Formula; Symmetry; System; Functional; Remark; Result; lab value
GaBAsSb; R3m, no. 160; +2.4% biaxial strain parallel to (0001); MACE-MPA-0 (machine-learned potential); without LO-TO splitting; highest zone-center phonon frequency 393 cm-1; -
4H polytype of SiC containing 10^20.08 Al dopant atoms/cm³ after growth at 2030 °C in a 10^−1 bar hydrogen ambient with anion share 1; -; -; VASP (PBEsol); hydrogen from H2 or its compound with the anion, whichever gives it the lower chemical potential; "log10 of the holes per cm³ 19.53; acceptor level 0.160 eV; log10 of the compensating charge per cm³ 15.8; supersaturation -0.473 eV"; -
Ti2CrTe4; C2/m, no. 12; -; r²SCAN; -; "largest atomic moment 3.63 μB; magnetisation 0.39 T; size of the spin polarisation at Fermi level 100 %"; -
Co2Ni2BeB4; Immm; -; r²SCAN; -; formation energy -0.23 eV/atom; -
ZnCaPH; P3m1, no. 156; -; r²SCAN; -; "density 3.61 g/cm³; energy above competing phases 28 meV/atom; cohesive energy 3.13 eV/atom"; -
PbTl4RhPr; P4/mmm, no. 123; -; a learned potential, quasi-harmonic to first order, on a structure that the potential relaxed and DFT didn't; -; "mean linear thermal expansion at 300 K by a learned potential 17.6 10⁻⁶/K; mean Grüneisen parameter at 300 K by a learned potential 2.24; thermal pressure coefficient at 300 K by a learned potential 3.71 MPa/K; thermal expansion along a at 300 K by a learned potential 17.1 10⁻⁶/K; thermal expansion along b at 300 K by a learned potential 17.1 10⁻⁶/K; thermal expansion along c at 300 K by a learned potential 18.6 10⁻⁶/K"; -
NbScP2Br2; Pm, no. 6; free-standing 2D crystal, 3L; PBE+D3(BJ); -; cleavage energy 0.44 J/m2; -
CrKCl3; P21/c, no. 14; -; r²SCAN+rVV10; -; "largest atomic moment 3.38 μB; magnetisation 0.00 T; lead of parallel spins over the best other order -7 meV per magnetic atom"; -
ZnY2O4; I4/mmm, no. 139; -; r²SCAN; -; "density 5.80 g/cm³; cohesive energy 6.09 eV/atom"; -
Zn6Cu11La2; R-3m, no. 166; -; r²SCAN; -; "density 8.07 g/cm³; energy above competing phases 29 meV/atom; cohesive energy 3.30 eV/atom; states at Fermi level 0.50 per eV per atom"; -
BaZrO3; Imma; -; r²SCAN; -; "electronic permittivity 4.48; lowest optical vibration at Γ 4 cm⁻¹; highest vibration at Γ, with the longitudinal shift 799 cm⁻¹; mean frequency of the polar vibrations 128 cm⁻¹"; BaZrO3 (Pm-3m): electronic permittivity = 4
Cr3Se4; C2/m; -; PBEsol; -; "density 6.014 g/cm³; mean distance to the nearest neighbour 2.497 Å; lattice constant a 12.95 Å; lattice constant b 3.592 Å; lattice constant c 6.305 Å; β of the conventional cell 117.3 °"; density = 5.818 g/cm³ (monoclinic, NiAs-related, X-ray density, X-ray diffraction), b = 3.607 Å (diffraction, on the paper's own axes)
AsPS4; C2221, no. 20; -; HSE06+D3; -; net magnetic moment 0.00 μB/atom; -
Mg4TeSe2S; I-42m, no. 121; -; HSE06; -; calculated least direct gap 3.41 eV; -
rhombohedral cesium germanium chloride; -; -; r²SCAN+rVV10; -; formation energy -1.60 eV/atom; -
HgMn3B; Pm-3m, no. 221; -; r²SCAN; -; "density 8.90 g/cm³; energy above competing phases 128 meV/atom; cohesive energy 3.33 eV/atom; states at Fermi level 0.31 per eV per atom"; -
AgSbS2; R-3m; -; r²SCAN+rVV10; -; volume 20.9 Å³/atom; AgSbS2 (C2/c): volume = 23.17 Å³/atom (diffraction)
Bi3SbTe6; Pm; sheet, 2 layers; PBE+D3(BJ); doubtful; cleavage energy 0.35 J/m2; -
Cs2NaYCl6; Fm-3m; -; HSE06; -; calculated band gap 6.56 eV; -
SrInSn2; I4/mcm; -; r²SCAN+rVV10; -; "share of sunlight that a flat surface absorbs 32 %; plasmonic quality −ε1/ε2 at 532 nm 0.61; reflectance at 532 nm 68 %; transmittance of daylight through a film 10 nm thick 17 %; contrast of the reflectance between polarisations at 532 nm 5 points; ratio of the second-greatest to the greatest of the three principal plasma energies 1"; -
Te4O9; R-3, no. 148; -; r²SCAN+D4; -; "exfoliation energy 28.8 meV/Å²; exfoliation energy without the dispersion term 14.7 meV/Å²"; -
MgScV2O6; P1; -; r²SCAN+U; -; "density 4.25 g/cm³; energy above competing phases 47 meV/atom"; -
CaB3O5F; P21, no. 4; -; r²SCAN; -; "density 2.53 g/cm³; energy above competing phases 97 meV/atom; cohesive energy 6.44 eV/atom"; -
AlBP2; P-4m2, no. 115; -; PBEsol; -; volume 15.7 Å³/atom; -
TiNaCl4; P21/c, no. 14; -; r²SCAN+rVV10; the magnetic order is undecided; "largest atomic moment 0.81 μB; magnetisation 0.08 T; lead of parallel spins over the best other order 0.0 meV per magnetic atom"; -
barium triselenide (BaSe3); P-421m, no. 113; -1.5% uniaxial deformation along [100]; PBEsol; -; lowest optical phonon at the zone centre (negative if imaginary) 59.35 cm⁻¹; -
V2BaH2; P-3m1, no. 164; -; PBEsol; -; volume 15.7 Å³/atom; -
CdMgSe2; P-4m2, no. 115; -; PBEsol; -; volume 27.0 Å³/atom; -
3R-MoSe2; R3m; sheet, 4 layers; rVV10; -; cleavage energy 0.48 J/m2; -
CuZr5Sb3; P63/mcm, no. 193; (21-30) face; r²SCAN; -; surface energy 1.43 J/m2; -
SnCd2K2P; P4/nmm, no. 129; -; r²SCAN; -; formation energy -0.34 eV/atom; -
PtRuSc2; Fm-3m, no. 225; -; r²SCAN; -; net magnetic moment 0.00 μB/atom; -